body-centered cubic W, -0.5% uniaxial strain along [110] | HSEsol | density of states N(E) averaged over approximately E_F ± 0.2 eV 0.291 states/eV per atom | average Fermi velocity 10.16 10⁵ m/s
orthorhombic CsRb₃Cu₂O₄ (cesium rubidium copper oxide) (Amm2) | DFT-PBEsol | density of states N(E) averaged over approximately E_F ± 0.2 eV 0.769 states/eV per atom | spin polarisation near the Fermi level -99.53 % | largest single-site spin moment (m_max) 0.376 Bohr magnetons
MoPt (Pmma), +1% uniaxial strain along [001], other dimensions held | LAK | density of states N(E) averaged over approximately E_F ± 0.2 eV 0.581 states/eV per atom | average Fermi velocity 4.464 10⁵ m/s | total energy per atom referenced to zero strain 2.109 meV/atom | tension-positive uniaxial stress 4.506 GPa
monoclinic Hf₂VS₂Se₄ (C2) | r2SCAN+rVV10 | density of states N(E) averaged over approximately E_F ± 0.2 eV 0.319 states/eV per atom | spin polarisation near the Fermi level 74.31 % | largest single-site spin moment (m_max) 1.404 Bohr magnetons
Pb2CdSnTe4 (P4mm), -2.4% biaxial strain in the (110) plane | optPBE-vdW | density of states N(E) averaged over approximately E_F ± 0.2 eV 0.112 states/eV per atom | total energy per atom referenced to zero strain 14.23 meV/atom | ⟨σ_∥⟩ (tension positive) -2.948 GPa
cubic TaNbW₂ intermetallic (Fm3̄m), (110) surface, 4.5 Å film | MS1 | density of states N(E) averaged over approximately E_F ± 0.2 eV 1.260 states/eV per atom
rhombohedral ZrTa₂CrC₄ (zirconium tantalum chromium carbide) (R3m) | DFT-PBEsol | density of states N(E) averaged over approximately E_F ± 0.2 eV 0.443 states/eV per atom | spin polarisation near the Fermi level 28.12 % | largest single-site spin moment (m_max) 1.659 Bohr magnetons
Y2Pt4InGa (P-3m1), (10-10) surface, 7.7 Å film | r2SCAN+D3(BJ) (remark: doubtful) | density of states N(E) averaged over approximately E_F ± 0.2 eV 0.430 states/eV per atom
tetragonal TiTaSi₂As₂ (P4mm), on the lattice of TaVSi2As2 | DFT-HSE06 | density of states N(E) averaged over approximately E_F ± 0.2 eV 0.221 states/eV per atom
LuCu2Al3 (P6/mmm) | r2SCAN+SOC | density of states N(E) averaged over approximately E_F ± 0.2 eV 0.236 states/eV per atom
rhombohedral SrAg₂Ga intermetallic (R3̄m), -1.6% uniaxial strain along [1-100] | DFT-HSE06 | density of states N(E) averaged over approximately E_F ± 0.2 eV 0.450 states/eV per atom | average Fermi velocity 7.409 10⁵ m/s | total energy per atom referenced to zero strain 2.398 meV/atom | tension-positive uniaxial stress -1.944 GPa
β-MoB, +0.8% uniaxial strain along [010] | DFT-PBEsol (remark: doubtful: the k-mesh, or the interpolation on it, may be too coarse) | density of states N(E) averaged over approximately E_F ± 0.2 eV 0.464 states/eV per atom | average Fermi velocity 5.686 10⁵ m/s
tetragonal MnFe₂Co₃ intermetallic (P4/mmm) | DFT-r2SCAN | density of states N(E) averaged over approximately E_F ± 0.2 eV 0.185 states/eV per atom | spin polarisation near the Fermi level 56.80 % | largest single-site spin moment (m_max) 3.385 Bohr magnetons
hexagonal InZrAg intermetallic (P6₃/mmc) | DFT (LDA) | density of states N(E) averaged over approximately E_F ± 0.2 eV 0.693 states/eV per atom
A15 PdV₃ (Pm3̄n), +1.12% shear strain between [001] and [110] | DFT-r2SCAN | density of states N(E) averaged over approximately E_F ± 0.2 eV 1.502 states/eV per atom | total energy per atom referenced to zero strain 0.362 meV/atom | shear stress 0.780 GPa
Sc4AsSb2Bi (P2/m) | DFT-HSE06 | density of states N(E) averaged over approximately E_F ± 0.2 eV 0.105 states/eV per atom
orthorhombic Pd₂AgAuZn intermetallic (Cmcm) | vdW-DF-C09 | density of states N(E) averaged over approximately E_F ± 0.2 eV 0.280 states/eV per atom
Ba2InBiP (P21/m), at 0.5 GPa | PBEsol+D3(BJ) | density of states N(E) averaged over approximately E_F ± 0.2 eV 0.457 states/eV per atom
tetragonal CoNi₂Ga₃ intermetallic (P4/mmm) | WC | density of states N(E) averaged over approximately E_F ± 0.2 eV 0.546 states/eV per atom
tetragonal MgLaAl₂ intermetallic (P4/mmm) | DFT-r2SCAN | density of states N(E) averaged over approximately E_F ± 0.2 eV 0.385 states/eV per atom
rocksalt TaC (Fm3̄m), -0.8% biaxial strain in the (110) plane | DFT-PBEsol | density of states N(E) averaged over approximately E_F ± 0.2 eV 0.306 states/eV per atom | average Fermi velocity 9.624 10⁵ m/s | direction-averaged Drude plasma frequency 8.358 eV | ρ_0λ averaged over transport directions 6.900 10⁻¹⁶ Ω m² | total energy per atom referenced to zero strain 2.914 meV/atom | ⟨σ_∥⟩ (tension positive) -5.542 GPa; vs measured: unstrained TaC (Fm-3m): plasma energy = 7.9 eV (fit to optical phase data)
Cu (R-3m) | DFT-r2SCAN | density of states N(E) averaged over approximately E_F ± 0.2 eV 0.294 states/eV per atom | average Fermi velocity 10.56 10⁵ m/s | direction-averaged Drude plasma frequency 8.896 eV | intraband plasma frequency ω_p (E ∥ ab) 8.882 eV | ħω_p,c 8.924 eV | ρ_0λ averaged over transport directions 6.836 10⁻¹⁶ Ω m²; vs measured: Cu (Fm-3m): plasma energy = 9.3 eV (optical constants), plasma energy = 9.04 eV (unscreened Drude value); Cu (phase not stated): plasma energy = 8.8 eV (Drude, interband term separate)
tetragonal Cu₅Zn₂Al intermetallic (I4/mmm), (100) surface, 9.3 Å film | DFT-r2SCAN (remark: doubtful) | density of states N(E) averaged over approximately E_F ± 0.2 eV 0.260 states/eV per atom
CeYAg4In2 (P4/mmm) | SOGGA11 (remark: doubtful) | density of states N(E) averaged over approximately E_F ± 0.2 eV 1.090 states/eV per atom | largest single-site spin moment (m_max) 0.573 Bohr magnetons